Na2ScPaS4 (P2/m, no. 10) by DFT-r2SCAN -> E_above_hull 46 meV per atom, E_coh per atom 4.89 eV per atom, density of states at the Fermi level 0.40 per eV per atom, unrenormalized Sommerfeld coefficient γ_0 7.60 mJ/(mol K²), ρ 4.33 g/cm^3, formation energy with SOC -1.840 eV per atom
LaCu2In2 (C2/m) by DFT-r2SCAN -> E_above_hull 25 meV per atom, E_coh per atom 3.68 eV per atom, density of states at the Fermi level 0.52 per eV per atom, unrenormalized Sommerfeld coefficient γ_0 6.10 mJ/(mol K²), ρ 7.61 g/cm^3
Ba2CuGeSi2 (Fmmm, no. 69) by DFT-r2SCAN -> E_above_hull 1 meV per atom, E_coh per atom 4.06 eV per atom, density of states at the Fermi level 0.16 per eV per atom, unrenormalized Sommerfeld coefficient γ_0 2.22 mJ/(mol K²), ρ 5.02 g/cm^3
BaLa5Bi6 (C2/m, no. 12) by r²SCAN+rVV10 -> E_above_hull 47 meV per atom, E_coh per atom 4.45 eV per atom, density of states at the Fermi level 0.44 per eV per atom, unrenormalized Sommerfeld coefficient γ_0 12.4 mJ/(mol K²), ρ 7.68 g/cm^3, formation energy with SOC -1.243 eV per atom
Hf2VTe6 (C2/m, no. 12) by r²SCAN+rVV10 -> E_above_hull 58 meV per atom, E_coh per atom 4.48 eV per atom, density of states at the Fermi level 0.29 per eV per atom, unrenormalized Sommerfeld coefficient γ_0 6.12 mJ/(mol K²), ρ 7.24 g/cm^3, formation energy with SOC -0.781 eV per atom
ScTiCu4Ga2 (P4/mmm, no. 123) by DFT-r2SCAN -> E_above_hull 10 meV per atom, E_coh per atom 4.09 eV per atom, density of states at the Fermi level 0.25 per eV per atom, unrenormalized Sommerfeld coefficient γ_0 4.72 mJ/(mol K²), ρ 7.32 g/cm^3
SrZn2 (Imma, no. 74) by DFT-r2SCAN -> E_above_hull 0.0 meV per atom, E_coh per atom 1.83 eV per atom, density of states at the Fermi level 0.52 per eV per atom, unrenormalized Sommerfeld coefficient γ_0 3.69 mJ/(mol K²), ρ 5.18 g/cm^3
Ni3Sn (Pmmn, no. 59) by DFT-r2SCAN -> E_above_hull 14 meV per atom, E_coh per atom 4.43 eV per atom, density of states at the Fermi level 0.57 per eV per atom, unrenormalized Sommerfeld coefficient γ_0 5.36 mJ/(mol K²), ρ 9.76 g/cm^3, formation energy with SOC -0.119 eV per atom [experiment: Ni3Sn (LT, P63/mmc): formation enthalpy = -0.258 eV/atom (298 K, nominal composition Ni0.74Sn0.26, tin solution calorimetry); Ni3Sn (P63/mmc): Sommerfeld coefficient = 9 mJ/(mol K²) (from the heat capacity, on a polycrystal)]
MgPd2Au8 (Immm, no. 71) by DFT-r2SCAN -> E_above_hull 74 meV per atom, E_coh per atom 3.55 eV per atom, density of states at the Fermi level 0.33 per eV per atom, unrenormalized Sommerfeld coefficient γ_0 8.5 mJ/(mol K²), ρ 15.54 g/cm^3, formation energy with SOC -0.160 eV per atom
Sc2GaGe2 (P4/mbm, no. 127) by DFT-r2SCAN -> E_above_hull 60 meV per atom, E_coh per atom 4.40 eV per atom, density of states at the Fermi level 0.46 per eV per atom, unrenormalized Sommerfeld coefficient γ_0 5.45 mJ/(mol K²), ρ 5.48 g/cm^3
ordered HfCoIrIn0.5Al0.5 (P-4m2, no. 115) by DFT-r2SCAN -> E_above_hull 0.0 meV per atom, E_coh per atom 6.02 eV per atom, density of states at the Fermi level 0.29 per eV per atom, unrenormalized Sommerfeld coefficient γ_0 2.68 mJ/(mol K²), ρ 13.36 g/cm^3, formation energy with SOC -0.714 eV per atom
Y2NiIr2 (Immm, no. 71) by DFT-r2SCAN -> E_above_hull 37 meV per atom, E_coh per atom 6.14 eV per atom, density of states at the Fermi level 0.55 per eV per atom, unrenormalized Sommerfeld coefficient γ_0 6.50 mJ/(mol K²), ρ 10.79 g/cm^3, formation energy with SOC -0.713 eV per atom
Y4ON3 (Pm-3m, no. 221) by DFT-r2SCAN -> E_above_hull 14 meV per atom, E_coh per atom 6.51 eV per atom, density of states at the Fermi level 0.15 per eV per atom, unrenormalized Sommerfeld coefficient γ_0 2.88 mJ/(mol K²), ρ 5.97 g/cm^3
WPd2Pt3 (Cmmm) by DFT-r2SCAN -> E_above_hull 26 meV per atom, E_coh per atom 5.73 eV per atom, density of states at the Fermi level 0.59 per eV per atom, unrenormalized Sommerfeld coefficient γ_0 8.34 mJ/(mol K²), ρ 18 g/cm^3, formation energy with SOC -0.183 eV per atom
Pd12AuBi3 (P4/mmm, no. 123) by DFT-r2SCAN -> E_above_hull 0.0 meV per atom, E_coh per atom 3.93 eV per atom, density of states at the Fermi level 0.27 per eV per atom, unrenormalized Sommerfeld coefficient γ_0 10.4 mJ/(mol K²), ρ 12.98 g/cm^3, formation energy with SOC -0.171 eV per atom
bcc Nb by DFT-r2SCAN -> E_above_hull 0.0 meV per atom, E_coh per atom 6.43 eV per atom, density of states at the Fermi level 1.42 per eV per atom, unrenormalized Sommerfeld coefficient γ_0 3.34 mJ/(mol K²), ρ 8.57 g/cm^3 [experiment: cohesive energy = 721.3 kJ/mol (enthalpy of atomisation), Sommerfeld coefficient = 7.8 mJ/(mol K²) (normal state, low-temperature specific heat), density = 8.57 g/cm³ (at STP)]
Y2Pd5Ag (I4/mmm, no. 139) by DFT-r2SCAN -> E_above_hull 11 meV per atom, E_coh per atom 4.77 eV per atom, density of states at the Fermi level 0.18 per eV per atom, unrenormalized Sommerfeld coefficient γ_0 3.44 mJ/(mol K²), ρ 9.73 g/cm^3
LaIrCl (P-3m1, no. 164) by r²SCAN+rVV10 -> E_above_hull 52 meV per atom, E_coh per atom 6.05 eV per atom, density of states at the Fermi level 0.22 per eV per atom, unrenormalized Sommerfeld coefficient γ_0 1.56 mJ/(mol K²), ρ 7.58 g/cm^3, formation energy with SOC -1.661 eV per atom
Cr2NiRh6 (Fmmm) by DFT-r2SCAN -> E_above_hull 62 meV per atom, E_coh per atom 4.99 eV per atom, density of states at the Fermi level 0.91 per eV per atom, unrenormalized Sommerfeld coefficient γ_0 19.35 mJ/(mol K²), ρ 10.87 g/cm^3
CrRu2Zn2 (I4/mmm, no. 139) by DFT-r2SCAN -> E_above_hull 100 meV per atom, E_coh per atom 3.80 eV per atom, density of states at the Fermi level 0.80 per eV per atom, unrenormalized Sommerfeld coefficient γ_0 9.35 mJ/(mol K²), ρ 9.63 g/cm^3
Co2N (P-31m, no. 162) by DFT-r2SCAN -> E_above_hull 208 meV per atom, E_coh per atom 4.54 eV per atom, density of states at the Fermi level 0.90 per eV per atom, unrenormalized Sommerfeld coefficient γ_0 6.39 mJ/(mol K²), ρ 8.08 g/cm^3 [experiment: Co2N (Pnnm): density = 7.66 g/cm³ (X-ray density)]
La6CN2F3 (C2/m, no. 12) by DFT-r2SCAN -> E_above_hull 44 meV per atom, E_coh per atom 5.70 eV per atom, density of states at the Fermi level 0.36 per eV per atom, unrenormalized Sommerfeld coefficient γ_0 10.2 mJ/(mol K²), ρ 6.87 g/cm^3
Mg3AgAu4 (P4/mmm, no. 123) by DFT-r2SCAN -> E_above_hull 6 meV per atom, E_coh per atom 3.19 eV per atom, density of states at the Fermi level 0.26 per eV per atom, unrenormalized Sommerfeld coefficient γ_0 4.88 mJ/(mol K²), ρ 11.52 g/cm^3, formation energy with SOC -0.481 eV per atom
RhPd2Be3 (P4/mmm) by DFT-r2SCAN -> E_above_hull 0.0 meV per atom, E_coh per atom 4.83 eV per atom, density of states at the Fermi level 0.13 per eV per atom, unrenormalized Sommerfeld coefficient γ_0 1.86 mJ/(mol K²), ρ 8.69 g/cm^3